DFT results

[r2SCAN] TbYO2(O2) (space group No. 8): formation energy = -3.24 eV/atom
[HSE06+D3] Ti2GaN (space group No. 194): formation energy = -1.39 eV/atom
[r2SCAN] KGaMo2O8 (space group C2/c): formation energy = -2.17 eV/atom
[r2SCAN] TiTaN2 (space group No. 194): formation energy = -1.58 eV/atom
[PET-OMat-S (machine-learned potential)] Ge5SiN8 (space group F-43m): formation energy = -0.12 eV/atom
[r2SCAN] Mn5Ga2Si (space group No. 63): formation energy = -0.23 eV/atom
[r2SCAN] In2GaAs2Bi (space group No. 8): formation energy = -0.25 eV/atom
[r2SCAN] Y5Ge6 (space group No. 65): formation energy = -0.86 eV/atom
[HSE06] TlAs3O8 (space group No. 147): formation energy = -1.14 eV/atom
[PBEsol] YLu3S4Te2 (space group No. 5) (remark: doubtful: it relaxed to a cell whose proportions differ from the given one's by over 8%): formation energy = -1.81 eV/atom
[LDA] monoclinic double perovskite Sr2InNbO6: formation energy = -2.97 eV/atom
[r2SCAN] ZrPt4Sn (space group No. 216): formation energy = -0.56 eV/atom
[MS0] KLiBe2Sb2 (space group P-3m1): formation energy = -0.27 eV/atom
[r2SCAN] Y2Ir2Cu (space group No. 15): formation energy = -0.68 eV/atom
[PBEsol] RuCu8Al3 (space group P3m1): formation energy = -0.16 eV/atom
[r2SCAN] Na2NbO3F (space group No. 107): formation energy = -2.74 eV/atom
[RPBE] Ti4Ni2O (space group No. 227): formation energy = -1.00 eV/atom
[r2SCAN] Zn5S2Se2Te (space group R3m): formation energy = -0.81 eV/atom
[r2SCAN] strontium plutonate (space group No. 74): formation energy = -3.32 eV/atom
[BEEF-vdW] In2Ga4N4SbAs (space group No. 5): formation energy = -0.02 eV/atom
[r2SCAN] NbRu3Si2 (space group No. 123): formation energy = -0.56 eV/atom
[r2SCAN] CoAgCu3 (space group No. 160): formation energy = 0.18 eV/atom
[r2SCAN] Y3NbO7 (space group Imma): formation energy = -3.59 eV/atom
[r2SCAN+rVV10] Sn5Te4S (space group No. 160): formation energy = -0.30 eV/atom
[r2SCAN-L] B2 TiRu (space group No. 221): formation energy = -0.78 eV/atom [observed: formation enthalpy = -154 kJ/mol (calorimetry)]
[PBE] L10 NbIr: formation energy = -0.54 eV/atom
[r2SCAN+U] Mg(VO)4(PO4)4 (space group No. 1): formation energy = -2.49 eV/atom
[r2SCAN] HfNiP2 (space group No. 129): formation energy = -0.94 eV/atom
[MS0] Sc5OsPd4 (space group No. 123): formation energy = -0.88 eV/atom
[r2SCAN+U] CsSrNp2O7 (space group No. 12): formation energy = -3.02 eV/atom
[revTPSS] LaRu2RhB2 (space group No. 65) (remark: doubtful: it includes the strain energy of another functional's geometry): formation energy = -0.53 eV/atom
[r2SCAN+U] Cs2CuFe3F12 (space group No. 2): formation energy = -2.65 eV/atom